Q: What does DFT-HSE06 give for Np(PO4)F (space group P21/c)?
A: The calculated band gap is 3.65 eV.

In experiments on Mg2SiO4 (Pnma), the bulk modulus is 128.8 GPa (ultrasonic).
Q: What does BEEF-vdW give for forsterite (Mg2SiO4) (space group Pnma)?
A: The bulk elastic modulus is 115 GPa.